DFT results

SrPd2O6 (strontium palladium oxide) in P-31m by DFT (PBEsol) => elastic modulus C33 96.86 GPa, elastic modulus C44 37.06 GPa, ν_VRH 0.344, polycrystalline P-wave velocity 5.131 km/s, isotropic aggregate VS 2.499 km/s, elastic-constant Debye temperature TD 349.7 K
KLiReBr6 (potassium lithium rhenium bromide) in P-31c by r2SCAN+rVV10 => Re spin moment magnitude (with SOC) 1.92 Bohr magnetons
beta-AgI by rVV10 => mean atomic volume 36.2 Å^3/atom [expt.: volume 34.03 Å³/atom (diffraction)]
In4SiS4 in Cc by r2SCAN + spin-orbit coupling => VB spin splitting 21 meV, CB spin splitting 14 meV